Al5ZnCu6 (Immm, no. 71) by r²SCAN => average volume per atom 13 Å³/atom
SrZn2N2 (P-3m1) by r²SCAN => average volume per atom 13 Å³/atom
Al5Ga3P8 (R3m, no. 160) by r²SCAN => average volume per atom 20 Å³/atom
ThNa2As2 (P-3m1, no. 164), (11-20)-plane biaxial strain: +2.4% by LC-ωPBE => average volume per atom 27 Å³/atom
Zn9Pd4Y11 (Cmmm, no. 65) by r²SCAN => average volume per atom 22 Å³/atom
GaAuZr2 (P4/mmm, no. 123) by PET-OMat-S (machine-learned potential) => average volume per atom 19 Å³/atom
AgCu3Ca3 (C2/m, no. 12) by r²SCAN => average volume per atom 22 Å³/atom
Fe14Ca4O25 (C2, no. 5) by r²SCAN+U => average volume per atom 12 Å³/atom
BiTh (Pm-3m, no. 221) by SOGGA11 => average volume per atom 29 Å³/atom
ZrMgN2 (R-3m, no. 166), (0001)-plane biaxial strain: -1% by PBEsol => average volume per atom 11 Å³/atom
Hf2Lu2O5Se2 (I4/mmm, no. 139) by MACE-MPA-0 (machine-learned potential) => average volume per atom 17 Å³/atom
ThK2I5Br (Cm, no. 8) by HSE06+D3(BJ) => average volume per atom 44 Å³/atom
Bi2Sr3Se6 (R-3m, no. 166) by rVV10 => average volume per atom 31 Å³/atom
Cd2MgS3 (P3m1, no. 156), (0001)-plane biaxial strain: -2% by MACE-MPA-0 (machine-learned potential) => average volume per atom 25 Å³/atom
BiK2Rb (Fm-3m, no. 225) by LDA => average volume per atom 37 Å³/atom
NpZnMg2O6 (R3, no. 146) by r²SCAN+U => average volume per atom 11 Å³/atom
MoCaSrTe4 (P-1, no. 2) by r²SCAN => average volume per atom 33 Å³/atom
ZnBa2H6 (P-3m1, no. 164) by PET-MAD-S 1.6+D3(BJ) (machine-learned potential) => average volume per atom 13 Å³/atom
ZrIr2Au (P4/mmm), +1% uniaxial strain along [001] by PBEsol => average volume per atom 16 Å³/atom
Al3Pt2La2Mg (Cm, no. 8) by PBEsol => average volume per atom 21 Å³/atom
Cr2V2C3 (C2/m, no. 12) by r²SCAN => average volume per atom 10 Å³/atom
Zn3CdRb2F12 (R-3m, no. 166) by r²SCAN => average volume per atom 15 Å³/atom
L12 IrMn3 by r²SCAN => average volume per atom 14 Å³/atom
InTi2HfB (P4/mmm, no. 123) by HISS => average volume per atom 17 Å³/atom
majindeite (Mo3Mg2O8) by r²SCAN => average volume per atom 11 Å³/atom; vs experiment: volume = 10.93 Å³/atom (293 K, diffraction)
Pt2MgYGe2 (P-3m1, no. 164) by r²SCAN => average volume per atom 18 Å³/atom
InScO3 (Imma) by HSE06 => average volume per atom 12 Å³/atom
IrTe5 (C2/m) by r²SCAN+rVV10 => average volume per atom 28 Å³/atom
Sc4Te2SeS (R3m, no. 160), (1,1) superlattice by PBEsol => average volume per atom 21 Å³/atom
Sn2Cu2Ca (C2/m, no. 12), under uniaxial strain of -1.5% in the [001] direction by r²SCAN+D3(BJ) => average volume per atom 21 Å³/atom
Li2Cs2SeS (Pmma, no. 51) by HSEsol => average volume per atom 27 Å³/atom
GaIn4La15 (P4/mmm, no. 123) by r²SCAN => average volume per atom 32 Å³/atom